Simulation summary

When cubic perovskite potassium nickel trifluoride ((001)-plane biaxial strain: -1.5%) is calculated with SevenNet-l3i5 (machine-learned potential), the mean atomic volume is 13.3 Å^3/atom. We ran r²SCAN on NiAgIn (Cmcm) and found that its mean atomic volume is 16.0 Å^3/atom. When CaLaCu2Ga2 (P-3m1) is calculated with r²SCAN, the mean atomic volume is 21.6 Å^3/atom. We ran r²SCAN+rVV10 on KP2HS6 (C2/c) and found that its mean atomic volume is 24.8 Å^3/atom. When Mo2Ni (I4/mcm) ((001)-plane biaxial strain: -1.6%) is calculated with SOGGA, the mean atomic volume is 13.4 Å^3/atom. We ran rev-vdW-DF2 on sulvanite copper niobium sulfide (P-43m) and found that its mean atomic volume is 20.4 Å^3/atom. In experiments on it, the volume is 20.80 Å³/atom (294 K, diffraction). We ran r²SCAN on KSrTiTaN4 (P4/nmm) and found that its mean atomic volume is 15.6 Å^3/atom. We ran r²SCAN+D3(BJ) on NaBaSF (P4/nmm) and found that its mean atomic volume is 22.2 Å^3/atom. When FrBiBr6 (R-3) is calculated with r²SCAN, the mean atomic volume is 37.5 Å^3/atom. We ran r²SCAN on CsYCl2Br2 (R3m) and found that its mean atomic volume is 34.5 Å^3/atom. We ran HSE on K3NaMoWO8 (P3m1) (+0.5% uniaxial strain along [11-20]) and found that its mean atomic volume is 17.7 Å^3/atom. When MgCoPtSi2 (Amm2) (m/n superlattice, m = 2, n = 2) is calculated with PET-OMat-S (machine-learned potential), the mean atomic volume is 15.4 Å^3/atom.